Measurements on CoSi (P213) find a Sommerfeld coefficient of 1 mJ/(mol K²) (at a low temperature, from the heat capacity, on a single crystal). At the PBEsol+DMFT at 600 K with a fixed double counting level, CoSi [P21/c] (double counting: fixed, bands: pbesol, kelvin: 600) shows a magnetic-ion contribution to the states at the poorer edge of the DMFT gap (0 if there is no gap or a wide band sets it) of 0.00 % and an electronic heat capacity coefficient by DMFT of 1.2 mJ/(mol K²). According to r2SCAN+rVV10, amorphous SiOH (atomic ratio Si:O:H = 78:10:12, mass density 2.380 g cm⁻³) (remark: a learned potential made the glass) has a S_vib(300 K) of 2.16 k_B per atom and a ZPE of 83.1 meV per atom. According to r2SCAN+rVV10, HgSn2Bi2 [I4/mmm] has a distance to the convex hull of 166 meV per atom, an energy of cohesion of 2.39 eV/atom, a D(E_F) of 0.34 per eV per atom, an unrenormalised electronic heat capacity coefficient of 4.00 mJ/(mol K²), a volumetric mass density of 8.14 g/cm³ and a formation energy with SOC of 0.195 eV/atom. At the r2SCAN level, TaWMn4 [F-43m] shows a distance to the convex hull of 103 meV per atom, an energy of cohesion of 4.75 eV/atom, a D(E_F) of 0.94 per eV per atom, an unrenormalised electronic heat capacity coefficient of 13.26 mJ/(mol K²), a volumetric mass density of 12.21 g/cm³ and a formation energy with SOC of 0.052 eV/atom. According to r2SCAN, Sc6C2OS3 [C2/m] has a distance to the convex hull of 27 meV per atom, an energy of cohesion of 6.20 eV/atom, a D(E_F) of 0.30 per eV per atom, an unrenormalised electronic heat capacity coefficient of 8.6 mJ/(mol K²) and a volumetric mass density of 3.79 g/cm³. According to r2SCAN, BaSb2O6 [P-31m] has a 50 K vibrational entropy of 18.9 J/(mol K), a 100 K vibrational entropy of 54.9 J/(mol K), a 200 K vibrational entropy of 124.2 J/(mol K), a 298 K vibrational entropy of 184.5 J/(mol K), a 600 K vibrational entropy of 317.7 J/(mol K) and a 1000 K vibrational entropy of 425.7 J/(mol K). According to PBEsol+DMFT, MgFeIrSn [F-43m] has a linear specific heat coefficient γ of 23.324 mJ/(mol K²). At the r2SCAN level, Zr8C3N4 [C2/m] shows a distance to the convex hull of 24 meV per atom, an energy of cohesion of 7.33 eV/atom, a D(E_F) of 0.18 per eV per atom, an unrenormalised electronic heat capacity coefficient of 6.1 mJ/(mol K²) and a volumetric mass density of 6.82 g/cm³.